{"formula": "ZrNi4Cu", "sg": "F-43m, no. 216", "case": "point defect Pd_{Ni}, sublattice concentration 1/16", "xc": "r²SCAN", "lattice parameter a [Å]": 6.708, "doped-site bond distance d_avg, averaged over the 6 nearest neighbours [Å]": 2.445, "change in cell volume per atom [%]": 1.971}
{"formula": "Na2Bi2O2SSe", "sg": "Cmm2, no. 35", "case": "P4mm-type ordering", "xc": "r²SCAN", "lattice parameter a [Å]": 5.716, "b-axis length [Å]": 5.717, "unit-cell edge length c [Å]": 9.383, "density ρ [g cm⁻³]": 6.574, "mean nearest-neighbor separation [Å]": 2.536}
{"formula": "chalcopyrite ZnSiP2", "sg": "I-42d, no. 122", "xc": "r²SCAN", "lattice parameter a [Å]": 5.373, "unit-cell edge length c [Å]": 10.46, "density ρ [g cm⁻³]": 3.420, "mean nearest-neighbor separation [Å]": 2.280, "shortest Zn–neighbor distance in the first coordination shell [Å]": 2.361, "distance from zinc to the furthest atom in its first coordination sphere [Å]": 2.361, "expt.": "a = 5.4, c = 10.44 Å, density = 3.39 g/cm³ (X-ray)"}
{"formula": "Sn3CGe2", "sg": "P-4m2, no. 115", "case": "-0.75% uniaxial strain parallel to [001]", "xc": "r²SCAN", "lattice parameter a [Å]": 4.078, "unit-cell edge length c [Å]": 17.31, "density ρ [g cm⁻³]": 5.922, "mean nearest-neighbor separation [Å]": 2.460, "shortest Sn–neighbor distance in the first coordination shell [Å]": 2.331, "distance from tin to the furthest atom in its first coordination sphere [Å]": 2.595}
{"formula": "α-NbO2", "sg": "I41/a", "xc": "B3LYP", "lattice parameter a [Å]": 13.829, "unit-cell edge length c [Å]": 6.003, "expt.": "a = 13.7, c = 5.987 Å (low-temperature tetragonal, 298 K)"}
{"formula": "Nb2Pd9Bi", "sg": "P4/mmm, no. 123", "xc": "r²SCAN", "lattice parameter a [Å]": 3.976, "unit-cell edge length c [Å]": 12.19}
{"formula": "SmAu2Si2", "sg": "I4/mmm, no. 139", "case": "point defect Ca_{Sm}, sublattice concentration 1/5", "xc": "PBEsol", "lattice parameter a [Å]": 4.284, "unit-cell edge length c [Å]": 10.11, "doped-site bond distance d_avg, averaged over the 16 nearest neighbours [Å]": 3.274, "change in cell volume per atom [%]": -0.112}
{"formula": "SrRu2Ge2", "sg": "I4/mmm, no. 139", "xc": "r²SCAN", "lattice parameter a [Å]": 4.320, "unit-cell edge length c [Å]": 10.33, "density ρ [g cm⁻³]": 7.497, "mean nearest-neighbor separation [Å]": 2.617, "mean nearest-neighbour (NN) distance of ruthenium for a coordination number of 4 [Å]": 2.429}
{"formula": "MnAu5Ag2", "sg": "I4/mmm, no. 139", "xc": "PBEsol", "lattice parameter a [Å]": 4.031, "unit-cell edge length c [Å]": 16.28, "density ρ [g cm⁻³]": 15.77, "mean nearest-neighbor separation [Å]": 2.839}
{"formula": "TaSnS2Se2", "sg": "P-3m1, no. 164", "xc": "r²SCAN+D3(BJ)", "lattice parameter a [Å]": 3.581, "unit-cell edge length c [Å]": 12.14}
{"formula": "Cu2ZnSnSeTe3", "sg": "Cm, no. 8", "case": "+1% isotropic strain within the (001) plane", "xc": "r²SCAN", "lattice parameter a [Å]": 8.574, "b-axis length [Å]": 8.615, "unit-cell edge length c [Å]": 7.318, "density ρ [g cm⁻³]": 5.849, "mean nearest-neighbor separation [Å]": 2.520, "shortest Se–neighbor distance in the first coordination shell [Å]": 2.432}
{"formula": "Cu2GeS3", "sg": "Imm2, no. 44", "case": "point defect Pb_{Ge}, sublattice concentration 1/5", "xc": "r²SCAN", "lattice parameter a [Å]": 3.815, "b-axis length [Å]": 11.23, "unit-cell edge length c [Å]": 5.290, "doped-site bond distance d_avg, averaged over the 4 nearest neighbours [Å]": 2.651, "change in cell volume per atom [%]": 3.174}